Simulation summary

Calculations on a neutral N vacancy in Ti2BN (space group Cmcm) (32-atom cell, from the pure elements) with LDA (remark: doubtful: it includes the strain energy of another functional's geometry) yield an E_f of 4.91 eV.

With r2SCAN, we obtain for the (120) facet of Y₂UZrN₅H (space group P1, No. 1) a surface energy of 1.05 J m⁻².

Calculations on MgZnSi (space group P-62m, No. 189) with revTPSS yield a N(E) within ~0.2 eV of EF of 0.274 states/eV per atom.

Calculations on delafossite AgNiO₂ (space group R-3m, No. 166) with r²SCAN+U yield an EFG tensor eigenvalue Vzz for O of 1.80 ×10²¹ V/m², a quadrupole asymmetry parameter for oxygen of 0.00, an absolute value of eQV_zz/h at the oxygen nucleus of 1.11 MHz and a highest pure quadrupole resonance frequency of oxygen of 0.334 MHz.

With DD-RSH-CAM with spin-orbit coupling, we obtain for InSeS (space group P2₁/c, No. 14) a theoretical DD-RSH-CAM minimum direct gap minus fundamental gap of 0.35 eV.

With r²SCAN with spin–orbit coupling, we obtain for CdGa4As4S (space group R3m) (remark: The undoped crystal's own electrons and holes change the coefficient by 10 μV/K or more up to 10¹⁸ per cm³ at 900 K, and the second set's often at heavier doping and lower temperature too. Those values hang on the gap, and on giving electrons and holes the same relaxation time. r2SCAN usually makes a gap too narrow. HSE06 gives these bands a gap of 1.17 eV) an intrinsic conductivity per unit relaxation time (σ/τ) at T = 600 K of 0.0014 ×10¹⁸ per Ω m s and an intrinsic conductivity per unit relaxation time (σ/τ) at T = 900 K of 0.032 ×10¹⁸ per Ω m s.

With r²SCAN+rVV10, we obtain for a-HfAlOxNy (Hf:Al = 80:20, O:N = 52:48) (remark: a learned potential made the glass) a harmonic cV at 500 K of 0.325 J g⁻¹ K⁻¹ and a harmonic cV at 600 K of 0.337 J g⁻¹ K⁻¹.

Calculations on the (110) surface of As2SeS2 (space group P21/c) (ending in half a plane of S over As, half a plane of S, As, S, As, half a plane of S and Se, from the bulk band edges) with r²SCAN+rVV10 yield a valence band maximum below the vacuum level of 5.72 eV.

With r²SCAN+rVV10, we obtain for BaGdCuSe₃ (space group Cmcm, No. 63) (T = 300 K) a lattice thermal conductivity κL of 2.1 W/mK, an isotopically pure lattice thermal conductivity of 2.1 W/mK, a κph with boundary scattering for 100 nm grains of 1.5 W/mK, a phonon thermal diffusivity Dph of 1.3 mm²/s, a CV of 1.56 MJ/(m³ K) and a heat-capacity-weighted phonon–phonon linewidth in per cent of frequency of 2.5.

With r2SCAN, we obtain for AlB3As4 (space group R3m) (at 10 GPa) an atomic volume of 14.7 Å³/atom.

Calculations on Y2Pd4ZnGe3 (space group P-4m2) with r2SCAN yield a formation energy from the elements of -0.81 eV per atom.

Calculations on Mg₂CdSe₃ (space group Cc, No. 9) with a hybrid's calculation of manganese's light (HSE06 ΔSCF on r²SCAN+U's structure, scaled to measurement) yield a Mn²⁺ photoluminescence (PL) energy of 2.215 eV.

Calculations on Hf₂AuAl (space group I4/mmm, No. 139) with LAK yield an atomic volume of 19.3 Å³/atom.

Calculations on LaNiAl₄Ge₂ (space group R-3m, No. 166) with HSE06 yield a formation energy from the elements of -0.58 eV per atom.

With r2SCAN, we obtain for the random-alloy phase of Ni₀.₅Fe₁.₅B (space group I4/mcm, No. 140) an atomic volume of 9.0 Å³/atom.

With r2SCAN, we obtain for V6Zn7 (space group R-3m) a Drude plasma frequency of 1.95 eV, a square root of the mean-square Fermi velocity of 1.95 ×10⁵ m/s, an electrical resistivity times electron MFP of 27.6 ×10⁻¹⁶ Ω m², a lowest plasma frequency ωp of 1.75 eV, a largest principal value of ωp of 2.04 eV and a product of resistivity and electron mean free path along the most favourable axis of 24.0 ×10⁻¹⁶ Ω m².

With HSEsol, we obtain for CdSn₄Te₅ (space group I4/mmm, No. 139) a theoretical energy gap of 0.00 eV.

Calculations on Ba₂ZnAs₂ (space group Ibam, No. 72) (T = 600 K) with r²SCAN+rVV10 yield a phonon frequency at 50% of cumulative κ_lat (grain size 100 nm) of 39 cm⁻¹ and a phonon frequency at 90% of cumulative κ_lat (grain size 100 nm) of 98 cm⁻¹.

Calculations on Ir₂ZnSn (space group I4/mmm, No. 139) with r2SCAN yield a CIELAB lightness of 74, a color coordinate a* of 4, a CIELAB yellow-blue coordinate b* of 6 and a colour coordinate C* (CIELAB) of 7.

Calculations on Sn-119 Moessbauer spectrometry of Sc₂Cu₂Sn (space group P4/mbm, No. 127) with r2SCAN yield a tin isomer shift referenced to SnO₂ or CaSnO₃ of 1.66 mm/s, a Sn quadrupole splitting of -0.86 mm/s, an EFG tensor eigenvalue Vzz for Sn of 10.4 ×10²¹ V/m² and a quadrupole asymmetry parameter for tin of 0.00.

With r²SCAN+rVV10, we obtain for FrGdZnSe₃ (space group Cmcm, No. 63) a theoretical minimum direct band gap of 2.52 eV and a theoretical SOC-corrected band gap of 2.41 eV.

With r2SCAN, we obtain for YMg₂Ni₂ (space group I4/mmm, No. 139) an average atomic basin volume of yttrium from Bader analysis of 16.8 Å³, an average atomic basin volume of magnesium from Bader analysis of 7.1 Å³ and an average atomic basin volume of nickel from Bader analysis of 30.1 Å³.

Calculations on La₂Pt₄Sb₃As (space group P-4m2, No. 115) with r2SCAN yield an imaginary part of the interband dielectric function at 3 eV of 11 and an imaginary part of the interband dielectric function at 5 eV of 7.9.

With r2SCAN, we obtain for Ta2NiAl (space group P4mm) a N(EF) of 0.56 per eV per atom.